Calculated properties

orthorhombic Ca<sub>2</sub>NiPd (Immm, orthorhombic) was studied in PBEsol+DMFT, where its electronic heat capacity coefficient γ equals 5.076 mJ/(mol K²).

Within r2SCAN meta-GGA, orthorhombic PdCuAuIn (Pmmm, orthorhombic) is found to have an energy above hull of 33 meV/atom, a cohesive energy of 3.74 eV/atom, a states at Fermi level of 0.37 per eV per atom, an unenhanced Sommerfeld coefficient of 3.48 mJ/(mol K²), a density of 12.49 g/cm³ and a formation energy with spin-orbit coupling of -0.289 eV/atom.

hexagonal ZrCoHg (P-62m, hexagonal) was studied in PBEsol+DMFT, where its electronic heat capacity coefficient γ equals 9.516 mJ/(mol K²).

Cr6PdPtN2 (Fm-3m) was studied in PBEsol+DMFT, where its electronic heat capacity coefficient γ equals 72.55 mJ/(mol K²).

Within r2SCAN+rVV10, a-Hf<sub>0.95</sub>Si<sub>0.05</sub>O<sub>2</sub> (remark: a learned potential made the glass) is found to have a vibrational entropy at 300 K of 2.43 k_B per atom and a zero-point energy of 69.2 meV/atom.

Within DFT (PBEsol), monoclinic iron arsenide sulfide (FeAsS) (P2<sub>1</sub>/c, monoclinic) (at 3 GPa) is found to have a lowest optical phonon at the zone centre (negative if imaginary) of 144.4 cm⁻¹, a mean linear thermal expansion coefficient at 300 K of 6.498 10⁻⁶/K, a mean Grüneisen parameter at 300 K of 1.367, a heat capacity at constant pressure at 300 K of 63.18 J/(mol K) and an entropy at 298.15 K of 59.61 J/(mol K). Experiment gives FeAsS (P21/c) at ambient pressure a linear thermal expansion coefficient of 10.3 10⁻⁶/K (300 to 673 K, in situ synchrotron X-ray diffraction), a heat capacity of 68.43 J/(mol K) (298.15 K, calorimetry from 5 K to above 600 K) and a standard entropy of 68.49 J/(mol K) (298.15 K, integrated low-temperature calorimetric heat capacity).

Within r2SCAN+rVV10, orthorhombic KBeMnTe<sub>3</sub> (Cmcm, orthorhombic) is found to have an energy above hull of 61 meV/atom, a cohesive energy of 3.29 eV/atom, a states at Fermi level of 0.44 per eV per atom, an unenhanced Sommerfeld coefficient of 6.24 mJ/(mol K²), a density of 4.81 g/cm³ and a formation energy with spin-orbit coupling of -0.651 eV/atom.

Within r2SCAN meta-GGA, tetragonal Ce<sub>3</sub>Mn<sub>2</sub>P<sub>2</sub>N<sub>3</sub> (I4/mmm, tetragonal) is found to have an energy above hull of 53 meV/atom, a cohesive energy of 5.28 eV/atom, a states at Fermi level of 0.42 per eV per atom, an unenhanced Sommerfeld coefficient of 9.9 mJ/(mol K²) and a density of 7.05 g/cm³.

Ti2Ag (Cmcm) was studied in PBEsol+DMFT, where its electronic heat capacity coefficient γ equals 16.161 mJ/(mol K²).

Within r2SCAN meta-GGA, orthorhombic Rh<sub>14</sub>IrPt (Amm2, orthorhombic) is found to have an energy above hull of 33 meV/atom, a cohesive energy of 5.54 eV/atom, a states at Fermi level of 1.37 per eV per atom, an unenhanced Sommerfeld coefficient of 51.7 mJ/(mol K²), a density of 13.68 g/cm³ and a formation energy with spin-orbit coupling of 0.016 eV/atom.

Within r2SCAN meta-GGA, triclinic Ba<sub>4</sub>InGe (P-1, triclinic) is found to have an energy above hull of 52 meV/atom, a cohesive energy of 2.89 eV/atom, a states at Fermi level of 0.30 per eV per atom, an unenhanced Sommerfeld coefficient of 4.32 mJ/(mol K²) and a density of 4.66 g/cm³.

Within r2SCAN meta-GGA, monoclinic Zn<sub>2</sub>Al<sub>5</sub> (C2/c, monoclinic) is found to have an energy above hull of 81 meV/atom, a cohesive energy of 2.91 eV/atom, a states at Fermi level of 0.36 per eV per atom, an unenhanced Sommerfeld coefficient of 5.95 mJ/(mol K²) and a density of 3.95 g/cm³.

rhombohedral La<sub>2</sub>PSe (R-3m, rhombohedral) was studied in r2SCAN+rVV10, where its energy above hull equals 0.0 meV/atom, its cohesive energy equals 5.80 eV/atom, its states at Fermi level equals 0.39 per eV per atom, its unenhanced Sommerfeld coefficient equals 3.68 mJ/(mol K²) and its density equals 5.77 g/cm³.

Within r2SCAN+rVV10, harmonic, at constant volume, Hf3Ni3As4 (I-43d) is found to have a harmonic heat capacity at 298 K by r2SCAN of 233 J/(mol K).

trigonal GaCr<sub>3</sub>Te<sub>6</sub> (P3m1, trigonal) was studied in r2SCAN+rVV10, where its energy above hull equals 16 meV/atom, its cohesive energy equals 3.35 eV/atom, its states at Fermi level equals 0.24 per eV per atom, its unenhanced Sommerfeld coefficient equals 5.6 mJ/(mol K²), its density equals 6.04 g/cm³ and its formation energy with spin-orbit coupling equals -0.418 eV/atom.

monoclinic Zr<sub>2</sub>Ti<sub>4</sub>Ga<sub>3</sub>C<sub>3</sub> (C2/c, monoclinic) was studied in r2SCAN meta-GGA, where its energy above hull equals 3 meV/atom, its cohesive energy equals 5.99 eV/atom, its states at Fermi level equals 0.40 per eV per atom, its unenhanced Sommerfeld coefficient equals 11.2 mJ/(mol K²) and its density equals 5.96 g/cm³.

orthorhombic Sn<sub>3</sub>S (Pmm2, orthorhombic) was studied in r2SCAN+rVV10, where its energy above hull equals 107 meV/atom, its cohesive energy equals 3.52 eV/atom, its states at Fermi level equals 0.34 per eV per atom, its unenhanced Sommerfeld coefficient equals 3.20 mJ/(mol K²), its density equals 6.08 g/cm³ and its formation energy with spin-orbit coupling equals -0.149 eV/atom.

Within PBEsol+DMFT, tetragonal TiIrAg<sub>2</sub> (P4/mmm, tetragonal) is found to have an electronic heat capacity coefficient γ of 17.824 mJ/(mol K²).

Within PBEsol+DMFT, CaRu2Zn2B (P4/mmm) is found to have an electronic heat capacity coefficient γ of 14.388 mJ/(mol K²).

orthorhombic Hf<sub>2</sub>TiNiRh<sub>2</sub>Al<sub>3</sub> (Amm2, orthorhombic) was studied in r2SCAN meta-GGA, where its energy above hull equals 31 meV/atom, its cohesive energy equals 5.66 eV/atom, its states at Fermi level equals 0.37 per eV per atom, its unenhanced Sommerfeld coefficient equals 7.92 mJ/(mol K²), its density equals 8.77 g/cm³ and its formation energy with spin-orbit coupling equals -0.800 eV/atom.

Within r2SCAN+U, monoclinic Bi<sub>12</sub>NiO<sub>20</sub> (C2, monoclinic) is found to have a vibrational entropy (50 K) of 152 J/(mol K), a vibrational entropy (100 K) of 366 J/(mol K), a vibrational entropy (200 K) of 716 J/(mol K), a vibrational entropy (298 K) of 977 J/(mol K), a vibrational entropy (600 K) of 1502 J/(mol K) and a vibrational entropy (1000 K) of 1911 J/(mol K).

Within r2SCAN+rVV10, WMoTeSeS2 (P3m1) is found to have an energy above hull of 95 meV/atom, a cohesive energy of 4.92 eV/atom, a states at Fermi level of 0.05 per eV per atom, an unenhanced Sommerfeld coefficient of 0.72 mJ/(mol K²), a density of 7.46 g/cm³ and a formation energy with spin-orbit coupling of -0.614 eV/atom.

Within PBEsol+DMFT, tetragonal CrCo<sub>3</sub> (I4/mmm, tetragonal) is found to have an electronic heat capacity coefficient γ of 27.676 mJ/(mol K²).

Within PBEsol+DMFT, orthorhombic ordered Hf<sub>1.5</sub>Ti<sub>1.5</sub>Al (Pmm2, orthorhombic) is found to have an electronic heat capacity coefficient γ of 9.172 mJ/(mol K²).

Within r2SCAN meta-GGA, orthorhombic Ce<sub>11</sub>Ni<sub>4</sub>In<sub>9</sub> (Cmmm, orthorhombic) is found to have a cohesive energy of 4.01 eV/atom, a states at Fermi level of 1.09 per eV per atom, an unenhanced Sommerfeld coefficient of 61.7 mJ/(mol K²) and a density of 7.54 g/cm³.

trigonal Zr<sub>3</sub>InCN (P-3m1, trigonal) was studied in r2SCAN meta-GGA, where its energy above hull equals 33 meV/atom, its cohesive energy equals 6.48 eV/atom, its states at Fermi level equals 0.42 per eV per atom, its unenhanced Sommerfeld coefficient equals 5.94 mJ/(mol K²) and its density equals 7.11 g/cm³.

Within r2SCAN+rVV10, orthorhombic BaRhBi<sub>2</sub> (Cmcm, orthorhombic) is found to have an energy above hull of 0.0 meV/atom, a cohesive energy of 3.96 eV/atom, a states at Fermi level of 0.46 per eV per atom, an unenhanced Sommerfeld coefficient of 4.36 mJ/(mol K²), a density of 9.25 g/cm³ and a formation energy with spin-orbit coupling of -0.649 eV/atom.

Within r2SCAN meta-GGA, LaSc3Ag2 (P4/mmm) is found to have an energy above hull of 47 meV/atom, a cohesive energy of 3.77 eV/atom, a states at Fermi level of 0.76 per eV per atom, an unenhanced Sommerfeld coefficient of 10.80 mJ/(mol K²) and a density of 5.78 g/cm³.

Within PBEsol+DMFT, cubic FeIr<sub>3</sub> (Pm-3m, cubic) is found to have an electronic heat capacity coefficient γ of 14.332 mJ/(mol K²).

La3RuZn2 (P4/mmm) (-2.4% biaxial strain in the (001) plane) was studied in PBEsol+DMFT, where its electronic heat capacity coefficient γ equals 15.744 mJ/(mol K²).

Within harmonic phonons (r2SCAN, with PBEsol+U's Born charges), orthorhombic CrVO4 (Cmcm) (element: Cr) is found to have a ratio of the lowest phonon gap's upper edge to its lower (1 if there is no gap) by r2SCAN of 1.2, a zero-point energy by r2SCAN of 79.9 meV per atom, a vibrational entropy at 298 K by r2SCAN of 92.4 J/(mol K), a harmonic heat capacity at 298 K by r2SCAN of 105.0 J/(mol K), a mean frequency of Cr's vibrations by r2SCAN of 296 cm⁻¹ and a mean force constant of Cr by r2SCAN of 316 N/m.

Within PBEsol+DMFT, the tetragonal HfRhPtIn (100) surface (I-4m2, tetragonal) (4.2 Å film) is found to have an electronic heat capacity coefficient γ of 4.168 mJ/(mol K²).